DFT results

Calculations on trigonal LuAgSe₂ (P3m1) with HSE06 yield a net magnetic moment of 0.00 μB/atom.

Calculations on tetragonal MgSnP (P4/nmm) with MACE-MPA-0 (machine-learned potential) yield an elastic constant C44 of 15.77 GPa, a Poisson's ratio (Hill average) of 0.320, a longitudinal speed of sound in a polycrystal of 4.588 km/s, a transverse speed of sound in a polycrystal of 2.361 km/s and an elastic Debye temperature of 277.4 K.

Calculations on tetragonal GaAlP₂ (P4̄m2) with PBEsol yield a lattice constant a of 3.859 Å, a lattice constant c of 5.452 Å, a density of 3.245 g/cm³ and a mean distance to the nearest neighbour of 2.362 Å.

Calculations on Li3ScGeO5 (P1) with r2SCAN+rVV10 yield a formation energy of -2.50 eV/atom.

Calculations on monoclinic LiMnGe₂O₆ (C2/c) (element: Li) with r2SCAN+U yield an energy above rivals once emptied of Li of 122 meV per atom.

Calculations on rhombohedral CdSnS₂ (R3̄m) with r²SCAN yield a net magnetic moment of 0.00 μB/atom.

With HSEsol, we obtain for trigonal InGaAlAs₃ (P3m1) a calculated band gap of 0.95 eV.

With PBE, we obtain for α-arsenic telluride (C2/m) a density of 5.73 g/cm³, an energy above competing phases of -15 meV/atom and a cohesive energy of 2.65 eV/atom. Experiment gives it a density of 6.25 g/cm³ (monoclinic) and a cohesive energy of 2.64 eV per atom (heats of formation).

With PBE, we obtain for cubic ThUC₃ (I2₁3) a largest atomic moment of 1.04 μB, a magnetisation of 0.00 T, a size of the spin polarisation at Fermi level of 0.0 % and a lead of parallel spins over the best other order of -1 meV per magnetic atom.

With r²SCAN, we obtain for orthorhombic LiInGa (Cmcm) a volume of 19.2 Å³/atom.

Calculations on tetragonal Nb₄FeSi (P4/mcc) with PBE yield a net magnetic moment of 0.00 μB/atom.

With r²SCAN, we obtain for cubic Lu₂OsAu (Fm3̄m) a phonon-limited resistivity at 300 K along the best direction in r2SCAN of 7.69 μΩ cm, a ratio of the highest to the lowest resistivity by direction in r2SCAN of 1, a phonon-limited resistivity at 77 K by Ziman's formula in r2SCAN of 1.57 μΩ cm, a rise of the phonon-limited resistivity with temperature at 300 K in r2SCAN of 0.345 % per K, a Drude lifetime of the electrons at 300 K in r2SCAN of 18.7 fs and a plasma energy in r2SCAN of 5.83 eV.

With PBE, we obtain for tetragonal RuIr (P4/mmm) a lowest optical phonon at the zone centre (negative if imaginary) of 148.2 cm⁻¹.

Calculations on trigonal Li₂ThCl₆ (P3̄1m) with LDA yield a depth of absorption at 30.4 nm by TDDFT of 104.0 nm, a depth of absorption at 58.4 nm by TDDFT of 10.7 nm, a reflectance at 30.4 nm by TDDFT of 0.43 %, a reflectance at 58.4 nm by TDDFT of 6.7 % and a depth of absorption at 30.4 nm over that at 58.4 nm of 9.7.

With r2SCAN+rVV10, we obtain for tetragonal AcCuCl₄ (P4/nbm) a formation energy of -2.12 eV/atom.

Calculations on (NH4)3Si4H8Cl3 (P2) with G0W0@r2SCAN, before the exciton yield a calculated band gap by G0W0, before the exciton of 5.01 eV.

With r2SCAN+D3, we obtain for tetragonal SrIrN (P4/mmm) a volume of 18.6 Å³/atom.

Calculations on orthorhombic EuPdAl₄ (Cmcm) with r²SCAN yield a largest atomic moment of 6.72 μB, a magnetisation of 0.00 T, a size of the spin polarisation at Fermi level of 0.0 % and a lead of parallel spins over the best other order of -25.7 meV per magnetic atom.

Calculations on Ba4Cl5F3 (P-43m) with PBE0@PBE yield a calculated band gap of 7.62 eV.

Calculations on orthorhombic YCu₂ (Imma) with PBE yield a volume of 18.1 Å³/atom. When YCu2 (Imma) is measured, the volume is 18.07 Å³/atom (diffraction).

With r²SCAN, we obtain for Ta2NbC3 (I4/mmm) a volume of 11.2 Å³/atom.

Calculations on orthorhombic CaCd₂MnTe₄ (Pmn2₁) with r2SCAN+rVV10 yield a density of 4.81 g/cm³, an energy above competing phases of 105 meV/atom and a cohesive energy of 3.07 eV/atom.

With r²SCAN, we obtain for trigonal ScBe₂P₂ (P3̄m1) a resistivity at 300 K of a square wire 8 nm wide in r2SCAN of 25.1 μΩ cm.

With phonons alone in PBEsol, at 300 K, we obtain for cubic Ta₂MoOs (Fm3̄m) a mean free path of electrons at 300 K of 28.6 nm.